crystal	space group	case	experiment	theory	remark	result
orthorhombic Cu<sub>5</sub>Ni<sub>6</sub>As	Immm, No. 71	-	-	DFT-r2SCAN	-	volume 11.1 Å3/atom
K2MoH7	C2/c	-	-	DFT-HSE06	-	calculated minimum vertical gap between the valence and conduction bands 3.29 eV
trigonal Ga<sub>3</sub>AsSe<sub>2</sub>	P3m1, No. 156	-	-	a fit to the RPA's screening (on r²SCAN's bands)	-	inverse screening length μ 1.20 Å⁻¹
triclinic C<sub>12</sub>H<sub>8</sub>Br<sub>2</sub>HgN<sub>4</sub>	P-1, No. 2	-	-	r²SCAN+rVV10	-	formation energy per atom 0.04 eV/atom
PtS-type PtO	-	-	-	DFT-r2SCAN	-	V<sub>zz</sub>(O) 1.39 ×10²¹ V/m²; oxygen electric field gradient (EFG) asymmetry parameter 0.00; O quadrupolar coupling magnitude 0.859 MHz; highest O NQR frequency 0.258 MHz
hexagonal Pb<sub>3</sub>NiY<sub>5</sub>	P6<sub>3</sub>/mcm, No. 193	-	-	DFT-r2SCAN	-	V<sub>zz</sub>(Ni) -2.26 ×10²¹ V/m²; nickel electric field gradient (EFG) asymmetry parameter 0.00; Ni quadrupolar coupling magnitude 8.85 MHz; highest Ni NQR frequency 4.42 MHz; V<sub>zz</sub>(Pb) 29.5 ×10²¹ V/m²; lead electric field gradient (EFG) asymmetry parameter 0.28
amorphous Al49Mg26Si13Y12 oxide	-	-	-	r²SCAN with HSE06's shift	a learned potential made the glass	calculated Tauc optical gap 5.624 eV; RI at 633 nm 1.692
L10 VIr	P4/mmm	(101) surface, 4.4 Å film	-	DFT-HSE06	doubtful: it includes the strain energy of another functional's geometry	E<sub>surf</sub> 2.53 J m⁻²
rhombohedral ScNiF<sub>6</sub>	R-3, No. 148	-	-	r²SCAN+U and PBEsol+U	-	ε<sub>s</sub> 8.8
NiAs-type VP	-	(10-10) face	-	DFT-r2SCAN	-	E<sub>surf</sub> 1.60 J m⁻²
orthorhombic Ag<sub>3</sub>OF<sub>2</sub>	Pnma, No. 62	-	-	DFT-r2SCAN	-	formation energy per atom -0.78 eV/atom
orthorhombic Fe<sub>2</sub>O<sub>3</sub>	Imma, No. 74	-	Fe2O3 (R-3c): volume = 10.06 Å³/atom (diffraction)	r²SCAN+U	-	volume 11.0 Å3/atom
monoclinic RuKO<sub>3</sub>	P2<sub>1</sub>/m, No. 11	-	-	DFT-r2SCAN	-	DOS near E<sub>F</sub> (about ±0.2 eV) 0.329 states/eV per atom; spin polarisation near the Fermi level 99.96 %; largest local spin magnetic moment μ<sub>spin</sub> 0.493 Bohr magnetons
monoclinic AgYSeS	P2<sub>1</sub>, No. 4	-	-	HSE06 + spin-orbit coupling	-	intrinsic conductivity normalised by the relaxation time τ at 900 K 2e-05 ×10¹⁸ per Ω m s
trigonal ScBi<sub>2</sub>O<sub>6</sub>	P321, No. 150	-	-	DFT-r2SCAN	-	Bader partial charge averaged over Bi sites 2.45 e; Bader partial charge averaged over Sc sites 2.12 e; Bader partial charge averaged over O sites -1.17 e
Ca2As	I4/mmm	(001) surface, ending in Ca over As	-	r²SCAN+rVV10	-	E<sub>surf</sub> 0.76 J m⁻²